DFT results

KNaPrTaO₅ [P4/nmm, no. 129] / r²SCAN / heat capacity at 50 K and constant volume: 40.5 J/(mol K) / heat capacity at 100 K and constant volume: 93.6 J/(mol K) / heat capacity at 200 K and constant volume: 153.0 J/(mol K) / heat capacity at 298 K and constant volume: 181.8 J/(mol K) / heat capacity at 600 K and constant volume: 211.5 J/(mol K) / heat capacity at 1000 K and constant volume: 219.6 J/(mol K)
scandium monosulfide [P6̄m2, no. 187], spin-orbit: if heavy / r2SCAN with the coupling to phonons / Sommerfeld constant from r2SCAN with any spin-orbit coupling correction included: 3.78 mJ/(mol K²) [experiment: ScS (Fm-3m): Sommerfeld coefficient = 5.16 mJ/(mol K²) (below 9 K, from the specific heat, on a polycrystal)]
VWSi₂C₄ [P3m1, no. 156] / PBEsol+DMFT / γ_el: 6.488 mJ/(mol K²)
Ca₈Ag₂Sn [C2/m, no. 12] / r²SCAN / E_hull: 89 meV atom⁻¹ / cohesive energy (E_coh): 2.58 eV atom⁻¹ / total DOS at the Fermi energy: 0.57 per eV per atom / Sommerfeld parameter γ from the bare DOS at E_F: 14.6 mJ/(mol K²) / calculated density: 3.00 g/cm^3 / ΔE_f with SOC: -0.250 eV atom⁻¹
TaO₂I [Cmcm, no. 63] / r2SCAN+rVV10 / phonon entropy S_ph(50 K): 12.8 J/(mol K) / phonon entropy S_ph(100 K): 37.2 J/(mol K) / phonon entropy S_ph(200 K): 78.0 J/(mol K) / phonon entropy S_ph(298 K): 108.4 J/(mol K) / phonon entropy S_ph(600 K): 170.0 J/(mol K) / phonon entropy S_ph(1000 K): 219.2 J/(mol K)
SrGa2H2 [P-3m1] / PET-OMAD-S (machine-learned potential) / lowest Γ-point phonon frequency excluding acoustic modes (imaginary reported as negative): 101.1 1/cm / mean linear thermal expansivity at room temperature: 20.85 ×10⁻⁶ K⁻¹ / Grüneisen parameter at room temperature: 1.403 / Cp (300 K): 88.75 J/(mol K) / entropy at 298.15 K: 124.50 J/(mol K)
Co4Ni [Immm] / PBEsol+DMFT / γ_el: 67.45 mJ/(mol K²)
Y2Pt3GaGe4 [P-4m2] / r²SCAN / E_hull: 56 meV atom⁻¹ / cohesive energy (E_coh): 5.20 eV atom⁻¹ / total DOS at the Fermi energy: 0.24 per eV per atom / Sommerfeld parameter γ from the bare DOS at E_F: 5.6 mJ/(mol K²) / calculated density: 10.15 g/cm^3 / ΔE_f with SOC: -0.827 eV atom⁻¹
Cr₅Ir [P4/mmm, no. 123] / r²SCAN / E_hull: 100 meV atom⁻¹ / cohesive energy (E_coh): 4.08 eV atom⁻¹ / total DOS at the Fermi energy: 0.75 per eV per atom / Sommerfeld parameter γ from the bare DOS at E_F: 10.56 mJ/(mol K²) / calculated density: 9.51 g/cm^3 / ΔE_f with SOC: 0.016 eV atom⁻¹
Zr₄Nb₃ [P2₁/m, no. 11] / r²SCAN / E_hull: 107 meV atom⁻¹ / cohesive energy (E_coh): 5.90 eV atom⁻¹ / total DOS at the Fermi energy: 1.34 per eV per atom / Sommerfeld parameter γ from the bare DOS at E_F: 22.19 mJ/(mol K²) / calculated density: 7.31 g/cm^3
K₃Tl₂O₄ [C2/c, no. 15] / r²SCAN / E_hull: 90 meV atom⁻¹ / cohesive energy (E_coh): 3.11 eV atom⁻¹ / total DOS at the Fermi energy: 0.19 per eV per atom / Sommerfeld parameter γ from the bare DOS at E_F: 4.05 mJ/(mol K²) / calculated density: 5.19 g/cm^3 / ΔE_f with SOC: -1.087 eV atom⁻¹
lithium potassium sulfate (KLiSO4) [P31c, no. 159] / r²SCAN / heat capacity at 50 K and constant volume: 33.6 J/(mol K) / heat capacity at 100 K and constant volume: 62.3 J/(mol K) / heat capacity at 200 K and constant volume: 95.9 J/(mol K) / heat capacity at 298 K and constant volume: 118.3 J/(mol K) / heat capacity at 600 K and constant volume: 151.9 J/(mol K) / heat capacity at 1000 K and constant volume: 165.2 J/(mol K)
SrRu2P2 [I4/mmm] / r²SCAN / V(300 K): 18.59 Å3/atom / density at room temperature: 6.28 g/cm^3 / B_static: 83 GPa / modulus of hydrostatic compression at a temperature of 0 K: 82 GPa / modulus of hydrostatic compression at a temperature of 300 K: 81 GPa / heat capacity at constant pressure (T = 300 K): 113.0 J/(mol K)
Na₄Ga₃Ge₃O₁₂Br sodalite / r²SCAN / phonon entropy S_ph(50 K): 51 J/(mol K) / phonon entropy S_ph(100 K): 159 J/(mol K) / phonon entropy S_ph(200 K): 359 J/(mol K) / phonon entropy S_ph(298 K): 520 J/(mol K) / phonon entropy S_ph(600 K): 860 J/(mol K) / phonon entropy S_ph(1000 K): 1138 J/(mol K)
SrRu₄As₁₂ [Im3̄, no. 204] / r²SCAN / E_hull: 11 meV atom⁻¹ / cohesive energy (E_coh): 4.09 eV atom⁻¹ / total DOS at the Fermi energy: 0.27 per eV per atom / Sommerfeld parameter γ from the bare DOS at E_F: 10.9 mJ/(mol K²) / calculated density: 7.38 g/cm^3
La₃Rh₄Al₂ [C2/m, no. 12] / r²SCAN / E_hull: 60 meV atom⁻¹ / cohesive energy (E_coh): 5.38 eV atom⁻¹ / total DOS at the Fermi energy: 0.53 per eV per atom / Sommerfeld parameter γ from the bare DOS at E_F: 11.34 mJ/(mol K²) / calculated density: 7.66 g/cm^3
Sc2AgAl2 [P4/mbm] / r²SCAN / E_hull: 49 meV atom⁻¹ / cohesive energy (E_coh): 4.01 eV atom⁻¹ / total DOS at the Fermi energy: 0.69 per eV per atom / Sommerfeld parameter γ from the bare DOS at E_F: 8.10 mJ/(mol K²) / calculated density: 4.26 g/cm^3
La₅Zn₂Sn₅ [C2/m, no. 12] / r²SCAN / E_hull: 67 meV atom⁻¹ / cohesive energy (E_coh): 4.02 eV atom⁻¹ / total DOS at the Fermi energy: 0.51 per eV per atom / Sommerfeld parameter γ from the bare DOS at E_F: 14.5 mJ/(mol K²) / calculated density: 6.69 g/cm^3 / ΔE_f with SOC: -0.781 eV atom⁻¹
ScSbSe₃ [P2₁/m, no. 11] / GGA-PBEsol / lowest Γ-point phonon frequency excluding acoustic modes (imaginary reported as negative): 45.85 1/cm / mean linear thermal expansivity at room temperature: 4.327 ×10⁻⁶ K⁻¹ / Grüneisen parameter at room temperature: 0.178 / Cp (300 K): 119.85 J/(mol K) / entropy at 298.15 K: 200.05 J/(mol K)
Sr₂NiPt₃Si₄ [P4̄m2, no. 115] / PBEsol+DMFT / γ_el: 12.12 mJ/(mol K²)
Ti₂NbIn [Cmcm, no. 63] / r²SCAN / E_hull: 0.0 meV atom⁻¹ / cohesive energy (E_coh): 4.75 eV atom⁻¹ / total DOS at the Fermi energy: 0.97 per eV per atom / Sommerfeld parameter γ from the bare DOS at E_F: 9.12 mJ/(mol K²) / calculated density: 6.96 g/cm^3
Nb₂Mn₃Fe [P6₃/mmc, no. 194] / r²SCAN / cohesive energy (E_coh): 4.56 eV atom⁻¹ / total DOS at the Fermi energy: 0.75 per eV per atom / Sommerfeld parameter γ from the bare DOS at E_F: 10.68 mJ/(mol K²) / calculated density: 8.11 g/cm^3
CaFeCoP₂ [I4̄m2, no. 119] / r²SCAN / E_hull: 13 meV atom⁻¹ / cohesive energy (E_coh): 4.44 eV atom⁻¹ / total DOS at the Fermi energy: 0.41 per eV per atom / Sommerfeld parameter γ from the bare DOS at E_F: 4.80 mJ/(mol K²) / calculated density: 4.86 g/cm^3
Sr₂ScF₇ [P2₁/c, no. 14] / r²SCAN / heat capacity at 50 K and constant volume: 39 J/(mol K) / heat capacity at 100 K and constant volume: 107 J/(mol K) / heat capacity at 200 K and constant volume: 187 J/(mol K) / heat capacity at 298 K and constant volume: 217 J/(mol K) / heat capacity at 600 K and constant volume: 240 J/(mol K) / heat capacity at 1000 K and constant volume: 246 J/(mol K)